Simulation summary

niobium gallium carbide MAX phase (P63/mmc) by DFT-PBE → average DOS within approximately ±0.2 eV of the Fermi level 0.424 states/eV per atom
Sc2Ni (I4/mcm) by DFT-PBE → crystallographic density D_x 4.28 g/cm^3, ΔE vs. competing phases 61 meV atom⁻¹, cohesive energy per atom 4.64 eV per atom, density of states at the Fermi level 1.91 per eV per atom
AuAgLi2 (Fm-3m), on the lattice of AuAgZn2 by r2SCAN+rVV10 → average DOS within approximately ±0.2 eV of the Fermi level 0.252 states/eV per atom, ⟨v_F⟩ 10.12 10⁵ m/s
rock-salt titanium mononitride (Fm-3m), +2.4% uniaxial strain along [001] by DFT-PBEsol → volume per atom 9 A^3/atom [measured: unstrained TiN (Fm-3m): volume = 9.51 Å³/atom (diffraction)]
Na2Ba4O3 (C222) by DFT (r2SCAN) → net magnetic moment μ 0.0 Bohr magnetons per atom
Na2SrTa2O7 (I4/mmm) by DFT (r2SCAN) → theoretical minimum direct band gap 3.03 eV
Na3Sm2(BO3)3 (Ima2) by DFT (r2SCAN) → crystallographic density D_x 4.61 g/cm^3, ΔE vs. competing phases -6 meV atom⁻¹
copper gallium disulfide (P3m1), -2% biaxial strain in the (10-10) plane by PET-OMAD-S (machine-learned potential) → ΔE vs. the undeformed cell 5.400 meV atom⁻¹, average in-plane normal stress (+ tensile, − compressive) -2.401 GPa